Computed values

formula & symmetry & method & result & experiment \\
\hline
Ca2Zn3Al6 & P-62m & r²SCAN & free-carrier plasma frequency 3.77 eV; Fermi velocity v_F (rms) 5.96 ×10⁵ m/s; resistivity–mean free path product (ρλ) 22.3 ×10⁻¹⁶ Ω m²; lowest plasma frequency ω_p 3.35 eV; plasma frequency along the direction where it is highest 4.51 eV; ρλ along the most favorable axis 15.3 ×10⁻¹⁶ Ω m² & - \\
nickel(II) oxide (NiO) & P63/mmc & r²SCAN & volume per atom 9 Å3/atom & NiO (Fm-3m): volume 9.08 Å³/atom (diffraction) \\